{"formula": "NiSbSe", "sg": "#198", "xc": "r2SCAN meta-GGA", "ΔE_f [eV atom⁻¹]": -0.31}
{"formula": "lithium bismuth palladium oxide LiBiPd2O4", "sg": "#129", "xc": "r2SCAN meta-GGA", "ΔE_f [eV atom⁻¹]": -1.15}
{"formula": "Se8TeW3", "sg": "#166", "xc": "r2SCAN+rVV10", "ΔE_f [eV atom⁻¹]": -0.07}
{"formula": "titanium manganese nickel germanide Ti4Mn5NiGe2", "sg": "#38", "xc": "r2SCAN meta-GGA", "ΔE_f [eV atom⁻¹]": -0.36}
{"formula": "Cu3AsSe4", "sg": "Pmn21", "xc": "r2SCAN meta-GGA", "ΔE_f [eV atom⁻¹]": -0.19, "observed": "Cu3AsSe4 (I-42m): formation enthalpy -146.3 kJ/mol (powder, 298 K, EMF)"}
{"formula": "yttrium copper silicide Y3Cu4Si2", "sg": "#189", "xc": "r2SCAN meta-GGA", "ΔE_f [eV atom⁻¹]": -0.49}
{"formula": "Ag-Au-Sn compound Ag6Au5Sn", "sg": "#71", "xc": "r2SCAN meta-GGA", "ΔE_f [eV atom⁻¹]": -0.06}
{"formula": "ruthenium iridium silicide RuIr2Si2", "sg": "#164", "xc": "DFT (PBEsol)", "ΔE_f [eV atom⁻¹]": -0.57}
{"formula": "Ir5Au", "sg": "P4/mmm", "xc": "PET-OMat-S (machine-learned potential)", "ΔE_f [eV atom⁻¹]": 0.13}
{"formula": "V-Mn-Ni compound VMnNi14", "sg": "#123", "xc": "r2SCAN meta-GGA", "ΔE_f [eV atom⁻¹]": -0.07}
{"formula": "cesium silver sulfide CsAg3S2", "sg": "#12", "xc": "r2SCAN meta-GGA", "ΔE_f [eV atom⁻¹]": -0.51}
{"formula": "ordered Sn0.45Ge0.15Si0.4", "sg": "#5", "xc": "BLYP", "remark": "doubtful: it includes the strain energy of another functional's geometry", "ΔE_f [eV atom⁻¹]": 0.19}
{"formula": "Cd2Mg2STe3", "sg": "#156", "xc": "AM05", "ΔE_f [eV atom⁻¹]": -0.64}
{"formula": "AsCNb2 MAX phase", "sg": "#194", "xc": "vdW-DF3-opt2", "ΔE_f [eV atom⁻¹]": -0.72}
{"formula": "barium tin lead oxide Ba2SnPbO6", "sg": "#146", "xc": "DFT (PBEsol)", "ΔE_f [eV atom⁻¹]": -1.98}
{"formula": "Pt-Pd-In compound Pt4Pd3In", "sg": "#139", "xc": "DFT-LDA", "remark": "doubtful: it includes the strain energy of another functional's geometry", "ΔE_f [eV atom⁻¹]": -0.21}
{"formula": "chromium boride Cr3B4", "sg": "#71", "xc": "BEEF-vdW", "ΔE_f [eV atom⁻¹]": -0.45, "observed": "formation enthalpy -281.2 kJ/mol (orthorhombic, 298 K)"}
{"formula": "Ti-Fe compound Ti3Fe5", "sg": "#123", "xc": "r2SCAN meta-GGA", "ΔE_f [eV atom⁻¹]": -0.14}
{"formula": "tantalum titanium nitride TaTiN", "sg": "#164", "xc": "DFT (PBEsol)", "ΔE_f [eV atom⁻¹]": -1.21}
{"formula": "Hf-Ag compound HfAg", "sg": "#129", "xc": "RPA@r2SCAN", "remark": "doubtful: it includes the strain energy of another functional's geometry", "ΔE_f [eV atom⁻¹]": -0.09}
{"formula": "Ba-Cd-Au compound Ba3Cd4Au4", "sg": "#71", "xc": "SevenNet-0 (machine-learned potential)", "ΔE_f [eV atom⁻¹]": -0.58}
{"formula": "barium iron americium oxide BaFe2AmO5", "sg": "#123", "xc": "r2SCAN+U", "ΔE_f [eV atom⁻¹]": -2.44}
{"formula": "copper iron oxide Cu6FeO8", "sg": "#225", "xc": "r2SCAN+U+rVV10", "ΔE_f [eV atom⁻¹]": -0.84}
{"formula": "BrClCsHgI", "sg": "#11", "xc": "PET-MAD-S 1.6 (machine-learned potential)", "ΔE_f [eV atom⁻¹]": -1.28}